Mn2F7 [C2/m]
functional: r2SCAN+U
Curie transition temperature: 47 K
magnetic transition temperature (MFA): 83 K
Curie–Weiss θ: 82 K
magnon bandwidth W: 22 meV
spin wave stiffness parameter Dsw: 17 meV Å²
exchange stiffness constant Aex: 0.41 pJ/m

Ti2NS2 [P-3m1]
functional: r²SCAN
vF (rms): 5.50 10⁵ m/s
plasma frequency for light polarized along a: 4.77 eV
b-axis plasma energy ħω_p: 4.77 eV
ħω_p,c: 1.13 eV
average plasma frequency parallel to the layers calculated with r2SCAN: 4.77 eV

Pd2AgZn [Fm-3m], at 4 GPa
functional: HSE
minimum optical phonon frequency ω_min at the Γ point (imaginary modes negative): 149.6 cm^-1

C16H11BrN2O3 [P-1]
functional: r2SCAN+rVV10
energy separation between the two highest valence bands: 0.14 eV

Mg6Ni2Ga [Immm]
functional: r²SCAN
bare Drude plasma energy: 4.23 eV
smallest principal Drude plasma energy ħω_p: 3.80 eV
lowest plasmon energy ħω_pl: 11.96 eV
plasmonic figure of merit −ε′/ε″ at 633 nm: 0.50
solar absorptance of an opaque sample: 29 %
T_vis of a 10 nm film: 19 %

NaBaP3O9 [P212121]
functional: optB88-vdW
cell parameter a: 5.741 Å
unit cell dimension b: 11.099 Å
c-axis lattice parameter: 12.306 Å
experiment: a = 5.785, b = 11.055, c = 12.278 Å (diffraction, on the paper's own axes)

KSnH [P21/m]
functional: r2SCAN+rVV10
exfoliation energy per unit area: 24.4 meV/Å²
E_exf per atom: 100 meV/atom
ionization potential of the 2D sheet: 2.79 eV

Fe2Se3 (diiron triselenide) [C2/m], evaluated at temperature T = 300 K
functional: r²SCAN
size of cubic forces relative to harmonic forces in per cent for classical thermal motion: 22
four-phonon scattering as a percentage of all scattering of heat-carrying phonons: 10
coherence contribution to lattice thermal conductivity in percent: 27

Fe4PdPt3 [Pmmm]
functional: r²SCAN
V/N: 13.9 Å³ per atom

AsSBr [P21/c]
functional: r2SCAN+rVV10
energy above the hull (EAH): 0.0 meV/atom
crystal binding energy relative to isolated atoms: 2.86 eV per atom
ρ_calc: 3.98 g cm⁻³

orthorhombic barium silicide (010) surface [Pnma], outermost layer Si, subsurface Ba2Si2, from the bulk band edges
functional: HSE
surface IP: 4.09 eV

Ga3VO7 [R3m]
functional: r2SCAN50
calculated bandgap: 8.65 eV

Ta3Mo2WB6 [C2]
functional: rev-vdW-DF2
calculated bandgap: 0.00 eV

YIr3 [R-3m], (10-11) surface, ending in half a plane of Y over Ir
functional: r²SCAN
surface energy: 2.13 J m⁻²

BaTa2O6 [Pmma], (001) surface, ending in half a plane of O over O
functional: r²SCAN
surface energy: 0.95 J m⁻²

R-3m Sb2Te3(0001) on Cc Cu2SiS3(010)
functional: r2SCAN+rVV10
interfacial work of separation: 0.249 J m⁻²
shortest interfacial contact distance: 2.75 Å
dipole potential step across the interface: -0.749 eV

Zr3Al3N [Fd-3m]
functional: r²SCAN
stiffness coefficient c11: 274 GPa
stiffness coefficient c12: 78.7 GPa
stiffness coefficient c44: 92.0 GPa

Mg3Pd2CuGa3 [P-62m]
functional: GGA-PBEsol
minimum optical phonon frequency ω_min at the Γ point (imaginary modes negative): 99.42 cm^-1
ρab (phonon-limited, 300 K): 14.78 micro-ohm cm
c-axis resistivity due to electron-phonon scattering at room temperature: 15.80 micro-ohm cm
λep: 0.450
electron mean free path at room temperature: 9.217 nm

Bi2FeSnO6 [P21/c]
functional: r2SCAN+U
calculated bandgap: 2.56 eV

olivine-type Mg2GeS4, Ge-on-S antisite (Ge_S), crystallographic site 8d, x/a = 0.17, y/b = 0.52, z/c = 0.25
functional: r2SCAN with HSE06 band edges
number of singly occupied orbitals in the +3 charge state: 1
number of singly occupied orbitals in the +2 charge state: 0.00
number of singly occupied orbitals in the +1 charge state: 1
number of singly occupied orbitals in the 0 charge state: 2
number of singly occupied orbitals in the -1 charge state: 1
number of singly occupied orbitals in the -2 charge state: 0.00

Ba6SnNb4O18 [R-3m], La on Ba's site, site 6c at 0 0 0.09
functional: HSE
remark: further charges may be stable
(0/+) thermodynamic transition level above the valence band edge: 4.06 eV
(0/+) thermodynamic transition level below the conduction band edge: 0.71 eV

Cs2PaO4 [I4/mmm]
functional: r²SCAN
Cs 5p orbital occupancy per atom: 5.9
Cs 5p-band center vs. EF (occupied states): -7.11 eV
Pa 6d orbital occupancy per atom: 1.7
Pa 6d-band center vs. EF (occupied states): -2.70 eV
Pa 5f orbital occupancy per atom: 1.6
Pa 5f-band center vs. EF (occupied states): -1.57 eV

AlCrMoO6 [P42nm], at 300 K
functional: r2SCAN+U
lattice thermal conductivity along the a axis within a single 100 nm grain: 10 W m-1 K-1
b-axis κph within one 100 nm crystallite: 10 W m-1 K-1
intragranular κ_lat along the c axis (grain size 100 nm): 9.3 W m-1 K-1

Li2PuCl6 [P42/mnm]
functional: r²SCAN
nearest-neighbour Li–Cl distance: 2.55 Å
nearest-neighbour Pu–Cl distance: 2.60 Å